At the optB86b-vdW level, YRu2GeSi [I4mm, #107] (+1% biaxial strain in the (001) plane) shows a mean atomic volume of 17 Å^3/atom. At the PBEsol level, Y5Cu4Ga [P4/mmm, #123] (+1.2% uniaxial strain along [001]) shows a mean atomic volume of 21 Å^3/atom. At the PBEsol level, MnCo3Al4 [P4/mmm, #123] shows a mean atomic volume of 12 Å^3/atom. According to r2SCAN+rVV10, AcTeI [Pmmn, #59] has a mean atomic volume of 46 Å^3/atom. At the r2SCAN level, HfAgAu2 [Fm-3m, #225] shows a mean atomic volume of 18 Å^3/atom. According to LDA, InAlS3 [C2/m, #12] has a mean atomic volume of 22 Å^3/atom. At the r2SCAN level, AgSnSiAs3 [P1, #1] shows a mean atomic volume of 25 Å^3/atom. According to r2SCAN, Y4Rh3 [I-43d] has a mean atomic volume of 22 Å^3/atom. At the r2SCAN+D3(BJ) level, CHN [I4mm] (remark: doubtful) shows a mean atomic volume of 13 Å^3/atom. According to r2SCAN+rVV10, C5H4BF3N2O3 [Pca21, #29] has a mean atomic volume of 11 Å^3/atom. In the lab, it shows a volume of 11.24 Å³/atom (173 K, diffraction). According to r2SCAN+rVV10, RbLi2SbI6 [R-3, #148] has a mean atomic volume of 41 Å^3/atom. According to PBEsol, Ti4Ta5W4Al3 [Fm-3m, #225] has a mean atomic volume of 16 Å^3/atom. According to HSE06, Mg3Pt4Al [I4/mmm] has a mean atomic volume of 15 Å^3/atom. At the r2SCAN level, Co4Ga [P-1, #2] shows a mean atomic volume of 11 Å^3/atom. At the r2SCAN+rVV10 level, YPSe3S [P-1, #2] shows a mean atomic volume of 26 Å^3/atom. At the r2SCAN+rVV10 level, CsSrBr3 [Pnma] shows a mean atomic volume of 40 Å^3/atom. According to PBEsol, Ta4Ir [I4/m, #87] has a mean atomic volume of 17 Å^3/atom. According to r2SCAN+rVV10, Cs2AgHg2Br8 [C2/m, #12] has a mean atomic volume of 33 Å^3/atom. According to r2SCAN, NaLiAg2HfS4 [P-42m, #111] (+2% biaxial strain in the (001) plane) has a mean atomic volume of 26 Å^3/atom. At the r2SCAN level, YSc3Rh4 [R-3m, #166] shows a mean atomic volume of 17 Å^3/atom. At the r2SCAN level, Ba5Sr2Mg [Pmc21, #26] shows a mean atomic volume of 58 Å^3/atom. According to HSE06, Cd2As2O7 [Fd-3m] has a mean atomic volume of 11 Å^3/atom. When Cd2As2O7 (C2/m) is measured, the volume is 13.55 Å³/atom (293 K, diffraction). At the r2SCAN level, AuCu3-type MgPd3 shows a mean atomic volume of 15 Å^3/atom. According to r2SCAN, BaNiPdP4 [I-4m2] (-1.5% uniaxial strain along [100]) has a mean atomic volume of 19 Å^3/atom.